We ran LDA on Zn4MgTe5 (space group I-4) and found that its calculated lowest direct band-gap energy E_dir is 1.226 eV.
Measurements on PbSe0.5Te0.5 (alloy, Fm-3m) find a band gap of 0.3 eV (300 K, optical gap). When Pb2SeTe (space group P4/nmm) is calculated with HSE06, the calculated lowest direct band-gap energy E_dir is 0.826 eV.
When bulk CdO (rocksalt, Fm-3m) is measured, the smallest direct gap is 2.3 eV (optical band gap). We ran N12-SX on a (100)-oriented surface of CdO (space group I4/mcm) (film 7.6 angstroms in thickness) and found that its calculated lowest direct band-gap energy E_dir is 2.455 eV.
We ran HSE06 on Cs2CdO2 (space group I4/mmm) (on the lattice of Rb2CdO2) and found that its calculated lowest direct band-gap energy E_dir is 3.152 eV.